Co₃Zn₂Ga₂ [R3̄m] was studied in DFT (r2SCAN), where its volume equals 12.9 Å3/atom.
C49 TiSi₂ (+1% (100) biaxial strain) was studied in DFT (PBEsol), where its volume equals 14.1 Å3/atom. When unstrained TiSi2 (Fddd) is measured, the volume is 14.14 Å³/atom (diffraction).
Within r2SCAN+U+rVV10, K₃Fe₂Cl₉ [P3̄m1] is found to have a volume of 24.5 Å3/atom.
NaCuS [P63/mmc] was studied in SCAN, where its volume equals 17.4 Å3/atom.
Within r2SCAN+rVV10, SrC₄O₄·3H₂O [P1̄] is found to have a volume of 9.7 Å3/atom.
Mn3Si [Fm-3m] was studied in DFT (LDA) (remark: doubtful: the cell isn't fully relaxed), where its volume equals 10.3 Å3/atom. Experiment gives it a volume of 11.67 Å³/atom (diffraction).
CuIrO3 [P2/m] was studied in DFT (r2SCAN), where its volume equals 10.9 Å3/atom.
V₄GaGe [P4/mmm] (+1% (001) biaxial strain) was studied in mBEEF, where its volume equals 13.6 Å3/atom.
Within PET-MAD-S 1.6 (machine-learned potential), K2PbSnGeS4 [Cm] is found to have a volume of 27.2 Å3/atom.
Within rev-vdW-DF2, CdI2-type SiS₂ [P3̄m1] is found to have a volume of 18.2 Å3/atom. In the lab, SiS2 (I-42d) shows a volume of 21.34 Å³/atom (diffraction).
Within DFT (r2SCAN), YAgZnAl [F4̄3m] is found to have a volume of 18.9 Å3/atom.
Within mBEEF, BaCaSb [P4/nmm] is found to have a volume of 38.0 Å3/atom.
Within DFT (r2SCAN), Ni₃CuAl₄ [P4/mmm] is found to have a volume of 12.0 Å3/atom.
C5H6O2 [P21/c] (at 3 GPa) was studied in BEEF-vdW, where its volume equals 8.2 Å3/atom. In the lab, C5H6O2 (P21/c) at ambient pressure shows a volume of 9.14 Å³/atom (163 K, diffraction).
A random alloy of Ca0.7Sr0.3Ni4O8 [R-3m] was studied in r2SCAN+U, where its volume equals 12.2 Å3/atom.
Within MACE-MPA-0+D3(BJ) (machine-learned potential), BSe [R-3m] (+2% biaxial strain in the (0001) plane) is found to have a volume of 17.9 Å3/atom.
CaGa₂S₄ [Cccm] was studied in PET-OMat-S (machine-learned potential), where its volume equals 22.7 Å3/atom. When CaGa2S4 (P21/c) is measured, the volume is 22.55 Å³/atom (270 K, diffraction).
Within DFT (r2SCAN), Hf₃TaCN₃ [Pm3̄m] is found to have a volume of 11.5 Å3/atom.
Within r2SCAN+D4, ScSe₂ [P3̄m1] is found to have a volume of 24.7 Å3/atom.
PtPd2Cd [Cmmm] was studied in MACE-MPA-0 (machine-learned potential), where its volume equals 16.5 Å3/atom.
Within DFT (r2SCAN), La₄Mg₃Co₂ [P2/m] is found to have a volume of 27.4 Å3/atom.
Within DFT (r2SCAN), MnAl₂Ge [Cmcm] is found to have a volume of 14.9 Å3/atom.
Within DFT (r2SCAN), Ga₃Ge [I4/mmm] is found to have a volume of 18.3 Å3/atom.
CaTi₂O₄ [Cmcm] was studied in GFN1-xTB (tight binding), where its volume equals 7.5 Å3/atom. Experimentally, it has a volume of 10.87 Å³/atom (diffraction).
Within DFT (r2SCAN), GdYRu₂Si₄ [Pm] is found to have a volume of 17.7 Å3/atom.
nabimusaite (KCa₁₂Si₄O₁₈(SO₄)₂F) was studied in DFT (r2SCAN), where its volume equals 13.3 Å3/atom. Experimentally, it has a volume of 13.40 Å³/atom (diffraction).
Within r2SCAN+rVV10, La₂Pd₂S₅ [P4₂/m] is found to have a volume of 22.1 Å3/atom.
Within r2SCAN+rVV10, CsRbGeS3 [C2/m] is found to have a volume of 31.6 Å3/atom.
Within MACE-MPA-0 (machine-learned potential), Co2Sn3 [P-4c2] (-1% biaxial strain in the (001) plane) is found to have a volume of 17.9 Å3/atom.
Within DFT (LDA), YScIn₂N₄ [P4/mmm] is found to have a volume of 12.6 Å3/atom.
FePdCu [C2/m] was studied in DFT (r2SCAN), where its volume equals 13.0 Å3/atom.
SrRh₂B₂ [Fddd] was studied in DFT (r2SCAN), where its volume equals 15.1 Å3/atom. Measurements on it find a volume of 15.02 Å³/atom (diffraction).